Calculated properties

Sc2InYN4 [Cmmm]; PET-OMat-S (machine-learned potential); cell volume per atom 12.7 Å³/atom
CuAl2O4 [Cm]; r2SCAN+U; cell volume per atom 9.4 Å³/atom [experiment: CuAl2O4 (Fd-3m): volume = 9.33 Å³/atom (diffraction)]
C4H5N3O2 [#14]; r2SCAN+rVV10; cell volume per atom 9.5 Å³/atom [experiment: volume = 10.50 Å³/atom (290 K, diffraction)]
B2 MnPd [Pm-3m], -1.2% biaxial strain in the (001) plane; PET-OMat-S (machine-learned potential) (remark: not the ground state); cell volume per atom 15.2 Å³/atom [experiment: unstrained MnPd (Pm-3m): volume = 15.63 Å³/atom (diffraction)]
SrCa2Zn3 [P4/mmm]; r2SCAN+SOC; cell volume per atom 26.0 Å³/atom
Pd6MnMg2 [#136]; r2SCAN; cell volume per atom 15.2 Å³/atom
CSi7 [P-4m2]; GFN1-xTB (tight binding); cell volume per atom 18.8 Å³/atom
Cr2Y2S5 [#14]; r2SCAN+rVV10; cell volume per atom 19.9 Å³/atom
Nb3AsN [#221]; rMS-RPBEl; cell volume per atom 14.9 Å³/atom
Pt2PdFe9 [P4/mmm], -1% uniaxial strain along [001]; EAM (force field); cell volume per atom 12.2 Å³/atom
cobalt digermanide (CoGe2) [#136]; AM05; cell volume per atom 16.2 Å³/atom
Cs2PtI2Br4 [I4/mmm]; r2SCAN+rVV10; cell volume per atom 35.5 Å³/atom
CoMoNb [#8], at 5 gigapascals; PBEsol; cell volume per atom 14.1 Å³/atom
VTi2Li2N5 [#14]; r2SCAN; cell volume per atom 10.8 Å³/atom
Ba5Ga2Si2 [Ima2]; r2SCAN; cell volume per atom 36.6 Å³/atom
Si2CN4 [#41], -1.2% strain applied along the [100] axis; PBEsol; cell volume per atom 13.2 Å³/atom
Ca3ThPu2N6 [C2/m]; r2SCAN; cell volume per atom 15.7 Å³/atom
VAg2Cs4PS8 [#2]; HSE06; cell volume per atom 33.0 Å³/atom
Cr3Mo4 [#139]; r2SCAN; cell volume per atom 14.4 Å³/atom
Ni2Sb2Te5 [#12]; r2SCAN+rVV10; cell volume per atom 25.5 Å³/atom
NbNi4Al [C2/m]; r2SCAN; cell volume per atom 12.1 Å³/atom
Sc4PdZn3 [P4/mmm]; r2SCAN; cell volume per atom 18.3 Å³/atom
Mn4NbP2 [#136]; r2SCAN; cell volume per atom 12.4 Å³/atom
InIrSe3 [C2/m]; r2SCAN; cell volume per atom 23.2 Å³/atom
Ba2Pd6AlSn [C2/m]; r2SCAN; cell volume per atom 23.0 Å³/atom
Mg4SSe3 [#221], +0.8% strain applied along the [110] axis; optPBE-vdW; cell volume per atom 20.3 Å³/atom
Al7P6Sb [Cm]; PET-OMAD-S (machine-learned potential); cell volume per atom 21.5 Å³/atom
SnCd2SiAs4 [#39]; PET-OMAD-S (machine-learned potential); cell volume per atom 25.9 Å³/atom
hexagonal-diamond germanium [#194]; rSCAN; cell volume per atom 22.9 Å³/atom [experiment: Ge (Fd-3m): volume = 22.63 Å³/atom (298 K, diffraction)]
NaSn3Se4 [Cmmm]; r2SCAN+rVV10; cell volume per atom 25.5 Å³/atom
Sr2SI2 [R-3m]; r2SCAN+rVV10; cell volume per atom 36.8 Å³/atom
SnGeTeS [#160]; r2SCAN+rVV10; cell volume per atom 26.3 Å³/atom